Simulation summary

potassium titanium sulfide KTi4S8 [I4/m, tetragonal]
functional: r²SCAN+rVV10
D_calc: 3.09 g/cm^3
decomposition energy (negative if stable): 39 meV/atom
cohesive energy of the solid: 5.03 eV atom⁻¹
electronic DOS g(E_F): 0.36 per eV per atom

GeSi3 [P3m1], -0.5% uniaxial strain along [0001]
functional: GFN1-xTB (tight binding)
atomic volume: 22.5 A^3/atom

lithium calcium copper antimonide LiCa2CuSb4 [I-4m2, tetragonal]
functional: r²SCAN+rVV10
D_calc: 5.48 g/cm^3
cohesive energy of the solid: 3.31 eV atom⁻¹
electronic DOS g(E_F): 0.497 per eV per atom

gallium aluminum nitride GaAl2N3 [Immm, orthorhombic], +2% biaxial strain in the (001) plane, other dimensions held
functional: DFT (PBE)
average distance from each atom to its closest neighbor: 2.068 Å
shortest Ga–neighbor distance in the first coordination shell: 2.111 Å
d_max from Ga to its first coordination shell: 2.131 Å

scandium aluminum phosphide ScAlP2 [P-4m2, tetragonal]
functional: DFT (PBEsol)
atomic volume: 22.9 A^3/atom

intermetallic BaLaTl2 [Fm-3m, cubic]
functional: DFT (PBE)
D_calc: 8.01 g/cm^3
decomposition energy (negative if stable): 73 meV/atom
cohesive energy of the solid: 2.88 eV atom⁻¹
electronic DOS g(E_F): 1.29 per eV per atom

MgBH2F2(BF4) [P1]
functional: a hybrid's calculation of manganese's light (HSE06 ΔSCF on r²SCAN+U's structure, scaled to measurement)
Mn²⁺ emission energy: 2.20 eV

silver manganese oxide Ag2Mn3O8 [C2/m, monoclinic], element: H
functional: r²SCAN+U
avg. E_bind of interstitial H: 1.73 eV atom⁻¹
volume expansion upon H insertion: 17.7 %
number of H atoms inserted per formula unit: 2

rock-salt ZnO [Fm-3m]
functional: GW (G₀W₀@PBE)
computed band gap: 2.26 eV
experiment: ZnO (P63mc): band gap 3.3 eV (298 K)

Lu4Nb3VO16 [C2]
functional: DFT (r2SCAN)
atomic volume: 11.8 A^3/atom

GeSi3C4 [P3m1, trigonal], neutral Ge monovacancy, 32-atom cell, from the pure elements
functional: MACE-MPA-0 (machine-learned potential)
formation energy E_f: 4.88 eV

rock-salt TiN [Fm-3m], at 1.5 GPa
functional: GFN1-xTB (tight binding)
atomic volume: 9.1 A^3/atom
experiment: TiN (Fm-3m) at ambient pressure: volume 9.51 Å³/atom (diffraction)

intermetallic TiPt2 [Cmmm, orthorhombic]
functional: DFT (PBEsol)
bulk elastic modulus: 244 GPa

lithium carbide LiC [Immm, orthorhombic], at 8 GPa
functional: DFT (PBEsol)
atomic volume: 10.0 A^3/atom
experiment: LiC (Immm) at ambient pressure: volume 11.99 Å³/atom (diffraction)

manganese iron oxide MnFeO4 [P312, trigonal]
functional: DFT (r2SCAN)
E_form: -1.66 eV atom⁻¹

intermetallic ThRhIn5 [P4/mmm, tetragonal]
functional: DFT (PBEsol)
ρ(300 K) for 8 nm × 8 nm wire: 23.7 μΩ·cm

20 nm of silicon doped with phosphorus to 1×10²¹ cm⁻³ over a background gallium concentration of 1×10¹⁸ cm⁻³ following a 0.003 s anneal at 1250 °C
functional: r²SCAN solubility by mass action in a pair-diffusion simulation
active surface doping concentration: 33.8 10¹⁹ cm⁻³

α-calcium, at 1 GPa
functional: optB88-vdW
atomic volume: 38.3 A^3/atom
experiment: Ca (Fm-3m) at ambient pressure: volume 43.63 Å³/atom (299 K, diffraction)

SrAg5 [P6/mmm]
functional: DFT (PBEsol)
lattice parameter a: 5.615 Å
lattice parameter c: 4.580 Å
D_calc: 8.325 g/cm^3
average distance from each atom to its closest neighbor: 2.878 Å
experiment: a = 5.68, c = 4.62 Å (D2d), density 8.16 g/cm³ (hexagonal)

platinum uranium telluride PtUTe [Imm2, orthorhombic]
functional: DFT (PBE)
D_calc: 13.30 g/cm^3
decomposition energy (negative if stable): 268 meV/atom
cohesive energy of the solid: 5.18 eV atom⁻¹
electronic DOS g(E_F): 2.10 per eV per atom

BaSi2O2N2 [P21]
functional: DFT (r2SCAN)
D_calc: 4.39 g/cm^3
cohesive energy of the solid: 6.09 eV atom⁻¹

CuZnSTe [R3m]
functional: PET-OMat-S (machine-learned potential)
C44: 16.74 GPa
Poisson's ratio (Voigt–Reuss–Hill average): 0.400
speed of sound (longitudinal, polycrystalline): 3.672 km/s
polycrystalline transverse sound velocity: 1.500 km/s
Debye temperature from elastic constants: 178.9 K

hafnium nickel germanide HfNiGe [F-43m, cubic]
functional: DFT (LDA)
CBM effective mass: 0.60 m₀

NaCl-type yttrium monosulfide, at 0.5 GPa
functional: DFT (PBE)
atomic volume: 21.0 A^3/atom
experiment: YS (Fm-3m) at ambient pressure: volume 20.65 Å³/atom (diffraction)